| Element | Ionization energy (eV) |
|---|---|
| gold | 9.23 |
| ruthenium | 7.36 |